Simulation summary

When LuSF (hexagonal β, P63/mmc) is measured, the density is 6.73 g/cm³ (X-ray density).
Q: What does r2SCANh give for LuSF (space group P4/nmm)?
A: The calculated least direct gap is 2.40 eV and the density is 8.18 g/cm³.

Experiment gives SrCuO2 (Cmcm) a band gap of 1.42 eV (single crystal, 300 K, polarized absorption) and a density of 5.32 g/cm³ (single crystal, X-ray density).
Q: What does r2SCANh give for tetragonal SrCuO2?
A: The calculated least direct gap is 2.25 eV and the density is 5.81 g/cm³.

Task: estimate the HSE06 hybrid DFT result for niobium tetraiodide (NbI4) (space group Cc, monoclinic).
Answer: calculated least direct gap 0.89 eV

Experiment gives MgSe (rock salt, Fm-3m) a density of 4.21 g/cm³. Experiment gives MgSe (zinc blende, F-43m) a band gap of 4.05 eV (300 K).
Q: What does r2SCANh give for wurtzite magnesium selenide (space group P63mc, hexagonal)?
A: The calculated least direct gap is 3.89 eV and the density is 3.27 g/cm³.

Q: What does HSE06 hybrid DFT give for Cs3Mn2GeCl9 (space group P-3m1, trigonal)?
A: The calculated least direct gap is 4.19 eV.

In the lab, Cu2ZnGeSe4 (stannite, I-42m) shows a density of 5.549 g/cm³ (300 K, X-ray). In the lab, Cu2ZnGeSe4 (I-4) shows a band gap of 1.38 eV (powder, diffuse reflectance).
Q: What does HSEsol give for copper zinc germanium selenide (Cu2ZnGeSe4) (space group P-42m, tetragonal)?
A: The calculated least direct gap is 0.69 eV, the density is 5.67 g/cm³ and the energy above competing phases is 18 meV/atom.

Measurements on SnS (orthorhombic, Pnma) find a smallest direct gap of 1.3 eV.
Task: estimate the HSE06 hybrid DFT result for β-tin monosulfide.
Answer: calculated least direct gap 1.03 eV

When AgBiP2S6 (P-1) is measured, the band gap is 1.7 eV (powder, 295 K, diffuse reflectance).
Task: estimate the HSE06 hybrid DFT result for AgBiP2S6 (space group R3, rhombohedral).
Answer: calculated least direct gap 3.29 eV, density 3.59 g/cm³ and energy above competing phases -14 meV/atom

Task: estimate the r2SCAN+rVV10 result for LiSbO2 (space group C2/c).
Answer: calculated least direct gap 1.64 eV

Task: estimate the HSE06 hybrid DFT result for Hf2Br6Cl (space group P-1).
Answer: calculated least direct gap 1.20 eV

Task: estimate the r2SCAN meta-GGA result for Li3TlCl6 (space group C2/m).
Answer: calculated least direct gap 2.62 eV

Task: estimate the HSEsol result for ordered Sr0.5Ca0.5In2P2 (space group P-3m1, trigonal).
Answer: calculated least direct gap 1.19 eV, density 4.76 g/cm³ and energy above competing phases 1 meV/atom